| Compound | Space group | Case | Theory | Remark | Result | measured |
|---|---|---|---|---|---|---|
| BeOs4Ti5 | P4/mmm | - | DFT-r2SCAN | - | interband ε2 (0.5 eV) 44; interband ε2 (0.75 eV) 17; interband ε2 (1 eV) 12; interband ε2 (1.25 eV) 11; interband ε2 (1.5 eV) 17; interband ε2 (2 eV) 30 | - |
| NbS2Se6W3 | P-6m2 | - | rev-vdW-DF2 | - | density 8.076 g/cm³; mean distance to the nearest neighbour 2.519 Å; lattice constant a 3.301 Å; lattice constant c 25.77 Å; mean distance from the Nb site to its 6 nearest neighbours 2.580 Å | - |
| GdRbSe2 | P6_3/mmc | - | r²SCAN+rVV10 | - | hole mass (in the ab plane) 0.66 m_e | - |
| As2AuSc6Se3 | C2/m | - | DFT-r2SCAN | - | elastic constant (C44) 70.8 GPa; elastic constant (C55) 34.7 GPa; elastic constant (C66) 31.7 GPa; elastic constant (C15) 17.3 GPa; elastic constant (C25) -9.3 GPa; elastic constant (C35) -10.9 GPa | - |
| A15 Nb3Si | Pm-3n | +1.2% isotropic strain within the (111) plane | PBEsol+DMFT | - | largest lasting moment of a d shell in the paramagnet 0.159 μB; largest instantaneous moment of a d shell 1.729 μB; mass enhancement of the quasiparticles 1.119 | - |
| CHo2N6Si4 | P2_1/c | B_C | r²SCAN with HSE06 band edges | - | zero phonon line (electron capture at charge 0) 3.17 eV; relaxation energy (electron capture at charge 0) 0.89 eV; mean phonon energy (electron capture at charge 0) 79 meV; emission peak if radiative (electron capture at charge 0) 2.27 eV; emission width at 300 K (electron capture at charge 0) 0.66 eV | - |
| La2Al2Se | R-3m | - | r²SCAN+rVV10 | - | interband ε2 (3 eV) 7.7; interband ε2 (5 eV) 9.5 | - |
| Sn2HfBr8 | C2/m | - | rev-vdW-DF2 | - | mean distance from the Br site to its first shell of neighbours 2.694 Å | - |
| As2PSb | Pm | - | r²SCAN+rVV10 | - | theoretical band gap with spin-orbit coupling 0.00 eV | - |
| melt-quenched amorphous InGaZnO4 | - | Re_Ga | DFT-HSE06 | this method missed its lab check; a learned potential made the glass; often inside a band | standard deviation over sites of the vertical level above valence band (charge +3 to +2) 0.16 eV | - |
| C15H14Br2O4 | P-1 | - | r²SCAN+rVV10 shifted to the HSE06 gap | - | refractive index at 589 nm (nearly perpendicular to the bc plane) 1.65; refractive index at 589 nm (at 26° from c) 1.83; refractive index at 589 nm (at 40° from b) 2.17 | - |
| Ni3PdZr4 | Pmm2 | - | DFT-r2SCAN | - | interband ε2 (0.5 eV) 67; interband ε2 (0.75 eV) 56; interband ε2 (1 eV) 44; interband ε2 (1.25 eV) 34; interband ε2 (1.5 eV) 25; interband ε2 (2 eV) 19 | - |
| Ga2O5Zn2(21-30) surface | P6_3/mmc | - | DFT-r2SCAN | - | surface energy 1.0 J/m2 | - |
| CN2V3W | Imm2 | +2.4% isotropic strain within the (010) plane | DFT-r2SCAN | - | longest distance from N to its first shell of neighbours 2.178 Å; strain normal to the (010) plane -0.835 % | - |
| Li2ZrO3 | Cmmm | - | DFT-HSE06 | - | theoretical smallest direct gap 5.841 eV | Li2ZrO3 (C2/c): smallest direct gap 5.5 eV (powder, UV-vis diffuse reflectance) |
| 1T-Te2Zr | P-3m1 | - | HSE06+SOC | - | undoped carriers of each sign (300 K) 3.4e+20 per cm³; undoped carriers of each sign (600 K) 3.7e+20 per cm³; undoped carriers of each sign (900 K) 4.3e+20 per cm³ | - |